Simulation summary

La2AgF8 (space group #12); r²SCAN; G-modulus: 19.9 GPa; Young's modulus (Y): 50.4 GPa; Poisson's ratio ν: 0.27; density ρ: 4.90 g/cm^3; bulk modulus (K): 27.7 GPa; universal elastic anisotropy index: 5.8
monoclinic CrCl3; r2SCAN+U+rVV10; G-modulus: 14.0 GPa; Young's modulus (Y): 35.2 GPa; Poisson's ratio ν: 0.26; density ρ: 2.95 g/cm^3; bulk modulus (K): 20.7 GPa; universal elastic anisotropy index: 3.6; vs expt.: CrCl3 (hexagonal): density 2.87 g/cm³ (298 K)
MgFeRh4Zn2 (space group #123); r²SCAN; G-modulus: 83.2 GPa; Young's modulus (Y): 216 GPa; Poisson's ratio ν: 0.30; density ρ: 9.52 g/cm^3; bulk modulus (K): 179 GPa; universal elastic anisotropy index: 0.55
Ni3Sn-type CrCo3; r²SCAN; G-modulus: 118 GPa; Young's modulus (Y): 287 GPa; Poisson's ratio ν: 0.22; density ρ: 8.57 g/cm^3; bulk modulus (K): 168 GPa; universal elastic anisotropy index: 0.13
Be3SiP2Se2 (space group P-4m2); r²SCAN; G-modulus: 66 GPa; Young's modulus (Y): 159 GPa
LaRuPdGe2 (space group #119); r²SCAN; G-modulus: 65.8 GPa; Young's modulus (Y): 167 GPa; Poisson's ratio ν: 0.27; density ρ: 8.60 g/cm^3; bulk modulus (K): 119 GPa; universal elastic anisotropy index: 0.47
Rh2O3(II); r²SCAN; G-modulus: 124 GPa; Young's modulus (Y): 320 GPa; Poisson's ratio ν: 0.30; density ρ: 8.31 g/cm^3; bulk modulus (K): 262 GPa; universal elastic anisotropy index: 0.19; vs expt.: density 8.36 g/cm³ (II, orthorhombic Pbna, 298 K, X-ray density)
CaRh6Ge4 (space group #187); r²SCAN; G-modulus: 77.5 GPa; Young's modulus (Y): 204 GPa; Poisson's ratio ν: 0.32; density ρ: 9.29 g/cm^3; bulk modulus (K): 184 GPa; universal elastic anisotropy index: 0.17
Mn2As2O7 (space group #14); r²SCAN; G-modulus: 40 GPa; Young's modulus (Y): 105 GPa
Tl2BaO2 (space group R-3m); r2SCAN+rVV10; G-modulus: 15.2 GPa; Young's modulus (Y): 40.3 GPa; Poisson's ratio ν: 0.32; density ρ: 8.63 g/cm^3; bulk modulus (K): 35.8 GPa; universal elastic anisotropy index: 0.80
In3Se4 (space group #12); r2SCAN+rVV10; G-modulus: 20.7 GPa; Young's modulus (Y): 54.3 GPa; Poisson's ratio ν: 0.31; density ρ: 6.06 g/cm^3; bulk modulus (K): 48.0 GPa; universal elastic anisotropy index: 0.41
Zr3Fe4Ge4 (space group Immm); r²SCAN; G-modulus: 74 GPa; Young's modulus (Y): 189 GPa
HfTa5B4 (space group #83); r²SCAN; G-modulus: 182 GPa; Young's modulus (Y): 440 GPa; Poisson's ratio ν: 0.21; density ρ: 14.6 g/cm^3; bulk modulus (K): 249 GPa; universal elastic anisotropy index: 0.08
Y4RhIn12 (space group #229); r²SCAN; G-modulus: 37.6 GPa; Young's modulus (Y): 95.7 GPa; Poisson's ratio ν: 0.27; density ρ: 7.50 g/cm^3; bulk modulus (K): 70.0 GPa; universal elastic anisotropy index: 0.01
NbN (space group #189); r²SCAN; G-modulus: 177 GPa; Young's modulus (Y): 444 GPa; vs expt.: NbN (hexagonal epsilon-NbN, P63/mmc): shear modulus 200.5 GPa (ceramic, 300 K, ultrasonic interferometry); NbN (hexagonal): Young's modulus 480 GPa
C30H24Cl6N4O8Zn2 (space group #2); r2SCAN+rVV10; G-modulus: 5.9 GPa; Young's modulus (Y): 15.4 GPa; Poisson's ratio ν: 0.31; density ρ: 1.84 g/cm^3; bulk modulus (K): 12.1 GPa; universal elastic anisotropy index: 11